First-principles data

Task: estimate the r2SCAN+D4 result for monoclinic C₆H₂O₂NBr₃ (space group C2/c).
Answer: E_f 0.06 eV/atom

Task: estimate the r2SCAN+rVV10 result for EuSnCl4 (space group P4/mmm).
Answer: ρ_calc 4.22 g/cc, energy of cohesion 3.84 eV/atom and DOS at the Fermi level 0.20 per eV per atom

Task: estimate the PET-OMAD-S (machine-learned potential) result for MoHfC2 (space group P-3m1).
Answer: volume per atom 11.5 A^3/atom

Task: estimate the r2SCAN+rVV10 result for trigonal Mg₃SnI₆Cl₂ (space group P3̄m1).
Answer: computed min. direct gap 2.83 eV

Task: estimate the PET-OMat-S+D3(BJ) (machine-learned potential) result for rhombohedral GaAl₄PAs₄ (space group R3m) ((0001) in-plane biaxial strain of -1%).
Answer: E_strain 2.319 meV atom⁻¹ and average of the two in-plane principal stresses (tension taken as positive) -1.690 GPa

Task: estimate the r2SCAN+rVV10 result for tetragonal Ag₃InSe₂I₂ (space group P4̄m2).
Answer: m*_DOS,e 0.13 m_0, minimum directional electron effective mass 0.14 m_0, heaviest principal electron mass 0.18 m_0, splitting between the lowest and next conduction bands at the conduction band minimum 1.79 eV, DOS effective mass md* for holes 1.57 m_0 and hole effective mass in the lightest direction 0.69 m_0

Q: What does PET-OMat-S+D3(BJ) (machine-learned potential) give for a substitutional Mg impurity at the Al site (Mg_Al) (next to 3 As and 1 P) in rhombohedral ordered AlP₀.₅As₀.₅ (space group R3m) (+0.5% biaxial strain in the (0001) plane (cubic {111}), 1 in 14 substituted)?
A: The substitution energy is 0.87 eV.

Q: What does r2SCAN+rVV10 give for tetragonal Si₂H₆S (space group P4₂nm)?
A: The E_f is -0.12 eV/atom.

Task: estimate the r2SCAN result for tetragonal BaFe₂GeP (space group I4mm).
Answer: ρ_calc 5.73 g/cc, energy relative to competing phases 103 meV atom⁻¹, energy of cohesion 4.22 eV/atom and DOS at the Fermi level 0.50 per eV per atom

Task: estimate the r2SCAN result for rhombohedral Ra₃Au₂ (space group R3̄).
Answer: volume per atom 41.7 A^3/atom

Q: What does PET-OMAD-S (machine-learned potential) give for Si substituting for Sb in InGaAl2SbAs3 (space group Pm) (1 in 4)?
A: The substitution energy is 0.53 eV.

Q: What does PBEsol give for B11 ZrAg (under uniaxial strain of +1.2% in the [110] direction)?
A: The near-Fermi-level density of states (DOS, window half-width ≈ 0.2 eV) is 0.566 states/eV per atom, the average band velocity magnitude at EF is 4.708 10⁵ m/s, the polarization-averaged intraband plasma energy is 4.541 eV, the orientationally averaged ρλ figure of merit is 12.81 10⁻¹⁶ Ω m², the E_strain is 1.327 meV atom⁻¹ and the tension-positive uniaxial stress is 1.725 GPa.

Experimentally, SrCd (Pm-3m) has a volume of 32.07 Å³/atom (diffraction).
Task: estimate the PBEsol result for SrCd (space group Pm-3m).
Answer: volume per atom 31.5 A^3/atom

Q: What does r2SCAN give for tetragonal CsNaNi₄As₄ (space group P4/mmm)?
A: The rms electron velocity at the Fermi level is 5.05 10⁵ m/s and the intermediate-to-minimum plasma frequency ratio is 4.2.

Task: estimate the PBE0 result for KZnSb (space group P-6m2) (+4.5% biaxial strain in the (0001) plane, other dimensions held).
Answer: computed lowest direct band-gap energy E_dir 1.579 eV

Task: estimate the a learned potential, which relaxed it where DFT didn't result for trigonal Y₂Pt₅In₄ (space group P3̄m1).
Answer: volume V from ML-potential-only geometry optimization 20.31 A^3/atom, formation energy (MLIP relaxation, no DFT) -0.828 eV/atom and energy above hull (E_hull) from relaxation with only a machine learning interatomic potential 53 meV atom⁻¹